DFT results

AlB2-type MgB2 in P6/mmm by r2SCAN → phonon-limited basal-plane resistivity at 300 K 6.639 μΩ cm, ρc (phonon-limited, 300 K) 6.168 μΩ cm, EPC constant λ 0.684, mean free path of electrons at 300 K 18.52 nm [experiment: resistivity = 10 μΩ cm (AlB2 type, 300 K, clean sample), resistivity = 14.4 μΩ cm (polycrystal, 300 K, fully dense, minor MgO, four-probe), electron–phonon coupling constant = 0.9 (by McMillan's formula, from measured Tc and average phonon energy, mu* = 0.1 assumed)]
Mo2Ta in P-3m1, No. 164, with the lattice vectors of WMo2 by PBEsol → phonon-limited basal-plane resistivity at 300 K 4.005 μΩ cm, ρc (phonon-limited, 300 K) 3.788 μΩ cm, EPC constant λ 0.243, mean free path of electrons at 300 K 19.22 nm
fluorite-type PtSn2 in Fm-3m, No. 225, uniaxial [111] strain of +3% by PBEsol → phonon-limited basal-plane resistivity at 300 K 12.69 μΩ cm, ρc (phonon-limited, 300 K) 12.68 μΩ cm, EPC constant λ 0.367, mean free path of electrons at 300 K 12.36 nm
vanadium aluminium carbide MAX phase in P63/mmc, No. 194, pressurized to 6 GPa by PBEsol → phonon-limited basal-plane resistivity at 300 K 11.28 μΩ cm, ρc (phonon-limited, 300 K) 50.05 μΩ cm, EPC constant λ 0.273, mean free path of electrons at 300 K 8.455 nm [experiment: V2AlC (P63/mmc) at ambient pressure: resistivity = 26 μΩ cm (295 K), resistivity = 80 μΩ cm (polycrystal, 295 K, four-probe)]